orthorhombic Na₁₅SnGe₈P [Cmcm] by DFT-r2SCAN → volume 24.9 Å³/atom
hexagonal barium technetium oxide Ba₅Tc₆O₁₈ [P6̄m2] by DFT-r2SCAN → largest atomic moment 1.39 μB, magnetisation 0.00 T, size of the spin polarisation at Fermi level 0.00 %
cubic intermetallic AgSc₂Au [Fm3̄m] by r2SCAN-L → formation energy -0.50 eV/atom
orthorhombic IrSi(010)/tetragonal ZnSnP₂(101) by r2SCAN+rVV10 (remark: this method failed a lab check: work of separation) → work of separation 2.07 J/m²
CrO(PO4) [P-1] by r2SCAN+U → computed band gap 1.89 eV
Ti6AlGe3 [Cmcm] by DFT-r2SCAN → mean Bader charge (Ti) 1.02 e, mean Bader charge (Al) -0.75 e, mean Bader charge (Ge) -1.78 e
monoclinic La₆GeSe₅ [C2/m] by r2SCAN+rVV10 → elastic constant (C11) 121 GPa, elastic constant (C12) 38.4 GPa, elastic constant (C13) 56.2 GPa, elastic constant (C22) 122 GPa, elastic constant (C23) 56.7 GPa, elastic constant (C33) 103 GPa
spinel tritin tetranitride by DFT (LDA) → computed least direct gap 0.70 eV; vs experiment: band gap = 1.55 eV (γ, spinel)
tetragonal intermetallic NiAu₄Cu₅ (110) surface [P4/mmm], 8.2 Å thin film by PET-OMat-S (machine-learned potential) → surface energy 1.24 J/m2
trigonal hafnium aluminum carbide HfAl₄C₄ [P3̄m1], hole-type charge carriers by r2SCAN+SOC (remark: The undoped crystal's own electrons and holes change the coefficient by 10 μV/K or more up to 10²¹ per cm³ at 300 K, up to 10²¹ at 600 K and up to 10²¹ at 900 K, and the second set's often at heavier doping and lower temperature too. Those values, of which some even have their sign reversed, hang on the overlap, and on giving electrons and holes the same relaxation time. r2SCAN can close a real gap) → Seebeck coefficient at 900 K (doping 1e+20 per cm³) 0 μV/K, Seebeck coefficient at 900 K (doping 1e+21 per cm³) 11 μV/K
Na3Ca2OsO6 [C2/m] by DFT-r2SCAN → cohesive energy with spin-orbit coupling 4.84 eV/atom
Ba3In2O6 [I4/mmm], -2.4% biaxial strain in the (001) plane by vdW-DF2 (remark: doubtful) → reflectance at 589 nm 13.87 %, refractive index at 589 nm 2.174
half-Heusler TiCoSb [F-43m] by DFT (LDA) → longitudinal speed of sound 5.97 km/s, transverse speed of sound 3.28 km/s, Debye temperature 432 K; vs experiment: longitudinal speed of sound = 5.691 km/s (half-Heusler, ceramic), transverse speed of sound = 3.23 km/s (half-Heusler, ceramic), Debye temperature = 417 K (half-Heusler, from elastic constants, sound velocity measurement)
BaZn2F6 [P-31m], (10-11) surface, ending in F over F and Zn, from the bulk band edges by DFT-r2SCAN → surface ionization energy 7.90 eV
monoclinic ZnSnGe₂O₆ [C2/c] by DFT-r2SCAN → mean on site force constant (Zn) 184 N/m, mean on site force constant (Sn) 169 N/m, mean on site force constant (Ge) 562 N/m, mean on site force constant (O) 258 N/m
CaScBi [I4/mmm] by DFT-HSE06 → sizes of the largest moments within atomic spheres (Sc) 0.49 μB
monoclinic nickel hafnium telluride Ni₂HfTe₃ [P2₁/m] by r2SCAN+rVV10 → net spin moment (with spin-orbit coupling) 0.75 μB per formula unit
fcc Pt(100)/monoclinic HfO₂(101̄) by r2SCAN+rVV10 (remark: this method failed a lab check: work of separation) → work of separation 1.62 J/m²
orthorhombic intermetallic V₂WCr₃ [Cmmm] by DFT-r2SCAN → interband ε2 (0.5 eV) 22, interband ε2 (0.75 eV) 17, interband ε2 (1 eV) 18, interband ε2 (1.25 eV) 17, interband ε2 (1.5 eV) 17, interband ε2 (2 eV) 31
monoclinic Cs₂KHS₂O₈ [C2/m] by DFT-HSE06 → mean electron effective mass 0.50 m_e
trigonal K₃Ac(BO₃)₂ [P3̄m1] by DFT-r2SCAN → energy above hull 0.0 meV/atom, cohesive energy 5.59 eV/atom, density 3.89 g/cm³, formation energy with spin-orbit coupling -2.633 eV/atom
monoclinic hafnium titanium telluride Hf₂TiTe₆ [C2/m] by MACE-MPA-0 (machine-learned potential) (remark: doubtful: it includes the strain energy of another functional's geometry) → formation energy -0.80 eV/atom
Zn3Be2Te5 [C2], (30-1) surface by DFT-r2SCAN → surface ionization energy 5.47 eV
triclinic Ca₃Al₂TiSi₃O₁₃F₂ [P1̄] by DFT-HSE06 → computed least direct gap 4.92 eV, computed band gap with spin-orbit coupling 4.89 eV
CuGaO2 [Pna21], -1.6% uniaxial strain along [001] by DFT-r2SCAN → volume 11.8 Å³/atom; vs experiment: unstrained CuGaO2 (Pna21): volume = 11.90 Å³/atom (293 K, diffraction)
HfNi5B2 [Immm] by DFT-r2SCAN → quadrupole coupling size (B) 0.532 MHz, highest NQR line (B) 0.272 MHz
rhombohedral Bi₂GeSe₄ [R3̄m] by HSE06+SOC → undoped Seebeck coefficient (300 K) -102 μV/K, undoped Seebeck coefficient (600 K) -22 μV/K, undoped Seebeck coefficient (900 K) 20 μV/K
hexagonal zirconium rhodium gallium germanide Zr₃RhGa₃Ge₂ [P6̄2m] by DFT-r2SCAN → colour CIELAB (L*) 76, colour CIELAB (a*) 4, colour CIELAB (b*) -1, colour CIELAB (C*) 4
arsenopyrite-type RuSbS, oxygen atom occupying a sulfur lattice site (O(S)) by r2SCAN with HSE06 band edges (remark: further charges may be stable) → zero phonon line (hole capture at charge -1) 1.23 eV, relaxation energy (hole capture at charge -1) 0.27 eV, mean phonon energy (hole capture at charge -1) 27 meV, lower bound on the Huang Rhys factor (hole capture at charge -1) 9.8, classical barrier to nonradiative capture (hole capture at charge -1) 0.87 eV, emission peak if radiative (hole capture at charge -1) 0.96 eV
tetragonal intermetallic Cu₄Au₄Al₃ [I4/mmm] by DFT-r2SCAN → shear modulus 35.5 GPa, Young's modulus 98.7 GPa, Poisson ratio 0.39, density 11.8 g/cm³, hydrostatic bulk modulus 149 GPa, universal anisotropy index 7.2
ScAlTe3 [Ama2] by r2SCAN+rVV10 → computed band gap 0.96 eV
tetragonal strontium aluminum molybdenum oxide Sr₂AlMoO₆ (110) surface [I4/mmm], half a plane of Sr₂O₂ termination above AlMoO₄ and Sr₂O₂ by r2SCAN+U → moment within spheres of topmost atoms (Mo) 0.46 μB